Al4NiZn3 in P4/mmm | r2SCAN+rVV10 | volume: 14.3 Å³/atom
La2Ni4GeP3 in P-4m2 | r²SCAN | volume: 15.7 Å³/atom
SrPb4S5 in Immm | r2SCAN+rVV10 | volume: 26.5 Å³/atom
orthorhombic yttrium fluoride | PET-MAD (a learned potential that was trained on r2SCAN), at its own relaxed structure and not DFT's | volume: 12.0 Å³/atom; vs experiment: volume 11.96 Å³/atom (diffraction)
Nb3V2Cr in Cmmm, +2.4% biaxial strain in the (001) plane | HSE | volume: 15.6 Å³/atom
Y4SnWS2 in P2/m | HSE | volume: 23.5 Å³/atom
rhombohedral double perovskite Sr2CrOsO6 | r²SCAN | volume: 11.9 Å³/atom
PtSi2As4 in P-3 | r2SCAN+rVV10 | volume: 21.0 Å³/atom
NaPdF6 in R-3 | r²SCAN | volume: 13.6 Å³/atom
La3Ni9Si2 in Immm | r²SCAN | volume: 16.1 Å³/atom
Na2PuSnCl8 in P2/m | r2SCAN+U | volume: 28.1 Å³/atom
Bi2HgO2SeS in Pmm2 | r²SCAN | volume: 20.2 Å³/atom
SnGe8Pb3 in Pmm2 | HSEsol | volume: 27.3 Å³/atom
Sr2CuZn in R3m | r²SCAN | volume: 32.8 Å³/atom
NiPt2Cu in R-3m | r²SCAN | volume: 13.5 Å³/atom
CdSiPAs in I2_12_12_1 | LDA | volume: 21.8 Å³/atom